Crystal; Symmetry; Functional; Volume after relaxation with a machine learning potential [Å³ per atom]; MLIP formation energy (MLIP-relaxed structures) [eV per atom]; ΔE_MLIP vs. competing phases (all phases MLIP-relaxed) [meV atom⁻¹]; observed
PtAlNbO6; C2/m; the learned potential PET-MAD, at its own relaxed structure and not DFT's; 12.31; -2.086; 169; -
HP1-SiS2; P21/c; the learned potential PET-MAD, at its own relaxed structure and not DFT's; 24.36; -0.747; 11; "SiS2 (I-42d): volume = 21.34 Å³/atom (diffraction); SiS2 (Ibam): formation enthalpy = -250.6 kJ/mol (298 K)"